At the SevenNet-0 (machine-learned potential) level, an ultrathin sheet of SSeW (under an in-plane biaxial strain of +1%) (remark: without LO-TO splitting) shows a highest phonon wavenumber at q = 0 (without LO–TO splitting) of 386 cm-1. At the r2SCAN+rVV10 level, orthorhombic SSn (Pnma, #62) (remark: without LO-TO splitting) shows a highest phonon wavenumber at q = 0 (without LO–TO splitting) of 285 cm-1. According to PET-MAD-S 1.6 (machine-learned potential), tetragonal AlCuTi2 (I4/mmm, #139) (remark: without LO-TO splitting) has a highest phonon wavenumber at q = 0 (without LO–TO splitting) of 375 cm-1. At the PBEsol level, pyrite-type NiP2 (remark: doubtful: differences from other cells or methods may come from unequal k-meshes, smearings or other settings; without LO-TO splitting) shows a highest phonon wavenumber at q = 0 (without LO–TO splitting) of 475 cm-1. At the PBEsol level, rhombohedral Ca2IP (R-3m, #166) (under 8 GPa pressure) (remark: without LO-TO splitting) shows a highest phonon wavenumber at q = 0 (without LO–TO splitting) of 303 cm-1. At the PBEsol level, Mo2TaC2N (P-3m1) (remark: without LO-TO splitting) shows a highest phonon wavenumber at q = 0 (without LO–TO splitting) of 695 cm-1. According to LDA, trigonal Ge2Sr (remark: without LO-TO splitting) has a highest phonon wavenumber at q = 0 (without LO–TO splitting) of 229 cm-1. At the vdW-DF-cx level, CuGaS2 (R-3m) (remark: without LO-TO splitting) shows a highest phonon wavenumber at q = 0 (without LO–TO splitting) of 422 cm-1. In the lab, CuGaS2 (chalcopyrite, I-42d) shows a highest zone-centre phonon of 372 cm⁻¹ (Raman spectroscopy). At the r2SCAN level, orthorhombic BF4Li (Cmcm, #63) (remark: without LO-TO splitting) shows a highest phonon wavenumber at q = 0 (without LO–TO splitting) of 1169 cm-1. At the PET-OMAD-S (machine-learned potential) level, CsCl-type CuY (remark: without LO-TO splitting) shows a highest phonon wavenumber at q = 0 (without LO–TO splitting) of 145 cm-1. According to PBEsol, orthorhombic AsNaS2 (Fdd2, #43) (remark: without LO-TO splitting) has a highest phonon wavenumber at q = 0 (without LO–TO splitting) of 335 cm-1. At the PBEsol level, α-Ti (P63/mmc, #194) (remark: without LO-TO splitting) shows a highest phonon wavenumber at q = 0 (without LO–TO splitting) of 194 cm-1. At the r2SCAN level, hexagonal Cu2PdSn (P-6m2, #187) (remark: without LO-TO splitting) shows a highest phonon wavenumber at q = 0 (without LO–TO splitting) of 272 cm-1. At the MACE-MPA-0 (machine-learned potential) level, tetragonal GePt2Si (P4mm, #99) (remark: without LO-TO splitting) shows a highest phonon wavenumber at q = 0 (without LO–TO splitting) of 305 cm-1. At the PBEsol level, antiperovskite CdCNi3 (Pm-3m) (remark: without LO-TO splitting) shows a highest phonon wavenumber at q = 0 (without LO–TO splitting) of 553 cm-1. At the r2SCAN+rVV10 level, monoclinic Cl3Y2 (C2/m, #12) (remark: without LO-TO splitting) shows a highest phonon wavenumber at q = 0 (without LO–TO splitting) of 267 cm-1.